First-principles data

HSE06+D3 run on Li6NI3 [R-3, rhombohedral] finished: magnetic moment per atom = 0.00 μB/atom
GGA-PBEsol run on ordered Sc0.6Al0.4N [R-3m, rhombohedral], neutral N-site vacancy (site 3 of 3), 40-atom cell finished: calculated gap between the highest occupied and lowest unoccupied levels = 0.000 eV, calculated maximum gap around the Fermi energy = 0.203 eV
GGA-PBE run on NaAgO [I4/mmm, tetragonal] finished: cell volume per atom = 17.9 A^3/atom; vs lab value: volume = 17.43 Å³/atom (diffraction)
PET-OMAD-S (machine-learned potential) run on ordered In0.5Al0.5Sb [P-4m2, tetragonal] finished: C44 = 31.23 GPa, νH = 0.279, calculated Vickers hardness (empirical relation) = 3.632 GPa, longitudinal wave velocity of the polycrystalline aggregate = 3.945 km s⁻¹, polycrystalline transverse sound velocity = 2.184 km s⁻¹, Debye temperature derived from elastic moduli = 228.8 K
r²SCAN run on Fe2SiP [P21, monoclinic] finished: magnetic moment per atom = 0.25 μB/atom
r²SCAN run on Pt5Sn [P-62m, hexagonal] finished: bulk modulus of elasticity = 235 GPa, modulus of rigidity = 42 GPa, Young's modulus = 119 GPa
GGA-PBEsol run on CaGaSiH [P3m1, trigonal] finished: volumetric mass density = 3.496 g/cc, mean distance to the closest neighbouring atom = 2.066 Å, a-axis length = 4.056 Å, cell parameter along the c axis = 4.631 Å, avg. NN distance at the Si site (3 neighbors) = 2.408 Å; vs lab value: a = 4.091, c = 4.763 Å (diffraction)
r2SCAN+U run on Mn2RuSbO6 [P1] finished: volumetric mass density = 6.12 g/cc, energy above the lowest-energy combination of other phases = 56 meV per atom